r²SCAN run on Cu4MgP3 (P4/mmm, No. 123) finished: EFG tensor eigenvalue Vzz for Mg = -0.32 ×10²¹ V/m², EFG asymmetry parameter η at the Mg site = 0.00, magnitude of the Mg quadrupole coupling constant = 1.53 MHz, highest zero-field quadrupole resonance frequency of the Mg nuclei = 0.460 MHz, EFG tensor eigenvalue Vzz for Cu = 1.25 ×10²¹ V/m², EFG asymmetry parameter η at the Cu site = 0.95
r²SCAN+rVV10 run on Tl3Cr2USe6 (C2/m) finished: NN Cr–Se separation = 2.59 Å, NN U–Se separation = 2.82 Å, NN Tl–Se separation = 3.20 Å
r²SCAN run on Pt3Yb (Pm-3m, No. 221) finished: logarithmic derivative of the magnetic moment with respect to volume = -0.45, bulk modulus B = 185 GPa
r²SCAN+rVV10 run on CdBi2S4 (R-3m) finished: harmonic average of the effective mass of holes over crystal directions = 1.411 mₑ
r²SCAN run on Cu2Si (C2/m, No. 12) finished: energy width ΔE of the hyperbolic window = 0.00 eV, avg. Im ε_inter for λ from 800 to 2500 nm = 38
r²SCAN+rVV10 run on GaSiTe3 homobilayer (remark: this method failed a lab check: work of separation) finished: interlayer separation energy = 0.272 J m-2
r²SCAN+rVV10 run on Rb2PoCl6 (Fm-3m) finished: density-of-states mass of conduction electrons = 1.6 mₑ, NC (300 K) = 4.9e+19 cm^-3, ΔE to next CB = 0.82 eV, hole effective mass = 2.2 mₑ, valence band DOS mass = 9.1 mₑ, valence-band effective DOS at 300 K = 6.9e+20 cm^-3
HISS run on gadolinium scandium oxide (Pnma, No. 62) finished: cell volume per atom = 12.4 Å^3/atom; vs experiment: volume 12.47 Å³/atom (diffraction)
r²SCAN with spin–orbit coupling run on Ag2SiS3 (Cmc21) finished: intrinsic thermopower at 900 K = -587 μV K⁻¹
PET-OMat-S (machine-learned potential) run on MgTiRh4Zn2 (I-4m2) finished: incompressibility = 162 GPa
r²SCAN run on AsC2GaHf4 (P-6m2, No. 187) finished: imaginary part of the dielectric constant due to interband transitions at 0.5 eV = 23, imaginary part of the dielectric constant due to interband transitions at 0.75 eV = 17, imaginary part of the dielectric constant due to interband transitions at 1 eV = 16, imaginary part of the dielectric constant due to interband transitions at 1.25 eV = 16, imaginary part of the dielectric constant due to interband transitions at 1.5 eV = 20, imaginary part of the dielectric constant due to interband transitions at 2 eV = 14
r²SCAN run on Rb2CeUN4 (P2/m) finished: elastic stiffness C46 = -6.0 GPa